First-principles data

Ru3Cu4Co (space group Amm2) | r2SCAN meta-GGA | mean atomic volume: 12.3 Å³ per atom
BiMgVO5 (space group P21/c), (10-1) surface, ending in half a plane of O over half a plane of O, O, BiMg, O, V, 2 O, V, O, BiMg, O, 2 O, 2 O and O, from the bulk band edges | r2SCAN meta-GGA | E_vac − E_CBM: 3.66 eV
t-zirconia, Mn atom occupying a Zr lattice site | r²SCAN with HSE06 band edges | unpaired electron number in the q = +3 state: 0.00 | unpaired electron number in the q = +1 state: 2 | unpaired electron number in the q = 0 state: 3 | unpaired electron number in the q = -1 state: 4 | unpaired electron number in the q = -2 state: 5
LiCuVO4 (space group Imma) | r2SCAN meta-GGA | magnetization M: 0.00 μ_B/atom; vs measured: saturation moment per atom = 0.1643 μB (single crystal, in a saturating field, along c, 1.3 K, pulsed-field magnetisation)
CuFeBr4 (space group C2221) | r²SCAN+U+rVV10 | n-type DOS effective mass: 12 m_e | effective density of states at the conduction band edge at 300 K: 1e+21 cm^-3 | energy offset of the next same-spin conduction band: 0.01 eV | hole effective mass m_p*: 5.1 m_e | m_h* (DOS): 8.3 m_e | N_v at 300 K: 6e+20 cm^-3
Na2HgSnCl6 (space group R3) | r²SCAN+rVV10 | E above hull: 73 meV/atom | cohesive energy of the solid: 2.87 eV per atom | calculated density: 3.69 g cm⁻³ | ΔH_f (incl. SOC): -1.430 eV per atom
ZrN(100)/single-layer ZrSe3 contact | r²SCAN+rVV10 (remark: the sheet didn't stay whole) | W_ad (unrelaxed): 2.500 J m⁻² | interfacial spacing: 2.726 Å | WF of the contact: 2.192 eV | ΔE_vac on adding the sheet: 2.927 eV
Pb2BrCl3 (space group P3m1) | r²SCAN+rVV10 | Pb 6s electron count per atom (filled states): 2.0 | mean energy of the filled lead 6s states measured from the valence band edge: -6.04 eV | Pb 6p electron count per atom (filled states): 1.3 | Br 4p electron count per atom (filled states): 5.4 | mean energy of the filled bromine 4p states measured from the valence band edge: -1.39 eV | Cl 3p electron count per atom (filled states): 5.5